| crystal | space group | method | result | experiment |
|---|---|---|---|---|
| MgCu<sub>2</sub> | #194 | DFT-r2SCAN | energy above the convex hull 0.0 meV/atom; cohesive energy 3.29 eV per atom; D(E<sub>F</sub>) 0.34 per eV per atom; unrenormalized Sommerfeld coefficient γ<sub>0</sub> 2.43 mJ/(mol K²); volumetric mass density 5.97 g/cm³ | MgCu2 (Fd-3m): density 5.76 g/cm³ (single crystal, 298 K); MgCu2 (Fd-3m): Sommerfeld coefficient 3.12 mJ/(mol K²) (from the heat capacity) |
| LaBiO2Te | I4mm | DFT-r2SCAN | C<sub>V</sub> at 50 K 43.0 J/(mol K); C<sub>V</sub> at 100 K 72.5 J/(mol K); C<sub>V</sub> at 200 K 101.5 J/(mol K); C<sub>V</sub> at 298 K 112.5 J/(mol K); C<sub>V</sub> at 600 K 121.5 J/(mol K); C<sub>V</sub> at 1000 K 123.5 J/(mol K) | - |
| Y<sub>5</sub>TiZn<sub>6</sub> | #71 | PBEsol+DMFT | electronic specific heat coefficient 32.51 mJ/(mol K²) | - |
| Y<sub>2</sub>PdCu<sub>3</sub> | #69 | DFT-r2SCAN | energy above the convex hull 46 meV/atom; cohesive energy 4.41 eV per atom; D(E<sub>F</sub>) 0.65 per eV per atom; unrenormalized Sommerfeld coefficient γ<sub>0</sub> 9.24 mJ/(mol K²); volumetric mass density 7.03 g/cm³ | - |
| M'-YTaO<sub>4</sub> | #13 | DFT-r2SCAN | C<sub>V</sub> at 50 K 15.6 J/(mol K); C<sub>V</sub> at 100 K 46.8 J/(mol K); C<sub>V</sub> at 200 K 90.0 J/(mol K); C<sub>V</sub> at 298 K 112.8 J/(mol K); C<sub>V</sub> at 600 K 138.0 J/(mol K); C<sub>V</sub> at 1000 K 145.2 J/(mol K) | - |
| In<sub>5</sub>P<sub>3</sub>Sb<sub>2</sub> | #119 | DFT-r2SCAN | frequency of the lowest Γ-point optical mode (negative values denote imaginary frequencies) 36.90 cm-1; mean linear thermal expansivity at 300 K 4.636 ppm/K; Grüneisen coefficient at a temperature of 300 K 0.593; Cp (300 K) 233.9 J/(mol K); entropy (298.15 K) 374.3 J/(mol K) | - |
| Hf2ZrZn6 | P6/mmm | DFT-r2SCAN | energy above the convex hull 14 meV/atom; cohesive energy 3.33 eV per atom; D(E<sub>F</sub>) 0.61 per eV per atom; unrenormalized Sommerfeld coefficient γ<sub>0</sub> 12.96 mJ/(mol K²); volumetric mass density 9.30 g/cm³; SOC-corrected formation energy -0.302 eV per atom | - |
| ZrPdSi | #62 | DFT-r2SCAN | frequency of the lowest Γ-point optical mode (negative values denote imaginary frequencies) 105.2 cm-1; mean linear thermal expansivity at 300 K 8.261 ppm/K; Grüneisen coefficient at a temperature of 300 K 1.865; Cp (300 K) 68.70 J/(mol K); entropy (298.15 K) 83.49 J/(mol K) | - |
| Pd(BF<sub>4</sub>)F | #85 | DFT-r2SCAN | C<sub>V</sub> at 50 K 35.0 J/(mol K); C<sub>V</sub> at 100 K 69.3 J/(mol K); C<sub>V</sub> at 200 K 106.4 J/(mol K); C<sub>V</sub> at 298 K 127.4 J/(mol K); C<sub>V</sub> at 600 K 156.8 J/(mol K); C<sub>V</sub> at 1000 K 167.3 J/(mol K) | - |
| Zr<sub>12</sub>Co<sub>6</sub>Bi | #204 | DFT-r2SCAN | energy above the convex hull 122 meV/atom; cohesive energy 5.36 eV per atom; D(E<sub>F</sub>) 1.14 per eV per atom; unrenormalized Sommerfeld coefficient γ<sub>0</sub> 50.9 mJ/(mol K²); volumetric mass density 7.42 g/cm³; SOC-corrected formation energy -0.151 eV per atom | - |
| PtAl<sub>6</sub>Si<sub>2</sub> | #189 | DFT-r2SCAN | energy above the convex hull 93 meV/atom; cohesive energy 4.30 eV per atom; D(E<sub>F</sub>) 0.23 per eV per atom; unrenormalized Sommerfeld coefficient γ<sub>0</sub> 4.86 mJ/(mol K²); volumetric mass density 4.74 g/cm³; SOC-corrected formation energy -0.240 eV per atom | - |
| B2 YRh | Pm-3m | DFT-PBEsol | mean linear thermal expansivity at 300 K 9.501 ppm/K; Grüneisen coefficient at a temperature of 300 K 1.651; Cp (300 K) 49.52 J/(mol K); entropy (298.15 K) 77.94 J/(mol K) | - |
| PdSb<sub>2</sub> | #205 | DFT-r2SCAN | energy above the convex hull 0.0 meV/atom; cohesive energy 3.41 eV per atom; D(E<sub>F</sub>) 0.29 per eV per atom; unrenormalized Sommerfeld coefficient γ<sub>0</sub> 2.07 mJ/(mol K²); volumetric mass density 8.37 g/cm³; SOC-corrected formation energy -0.341 eV per atom | density 8.625 g/cm³ (pyrite, 298 K) |
| RhPt<sub>9</sub>Al<sub>2</sub> | #123 | DFT-r2SCAN | energy above the convex hull 31 meV/atom; cohesive energy 5.78 eV per atom; D(E<sub>F</sub>) 0.94 per eV per atom; unrenormalized Sommerfeld coefficient γ<sub>0</sub> 26.5 mJ/(mol K²); volumetric mass density 17.83 g/cm³; SOC-corrected formation energy -0.451 eV per atom | - |
| Ni<sub>7</sub>IrZn<sub>4</sub> | #2 | DFT-r2SCAN | energy above the convex hull 39 meV/atom; cohesive energy 3.93 eV per atom; D(E<sub>F</sub>) 0.75 per eV per atom; unrenormalized Sommerfeld coefficient γ<sub>0</sub> 21.2 mJ/(mol K²); volumetric mass density 10.37 g/cm³; SOC-corrected formation energy -0.137 eV per atom | - |
| BaSr<sub>2</sub>Te<sub>3</sub> | #164 | PET-OMAD-S (machine-learned potential) | entropy (298.15 K) 287.22 J/(mol K) | - |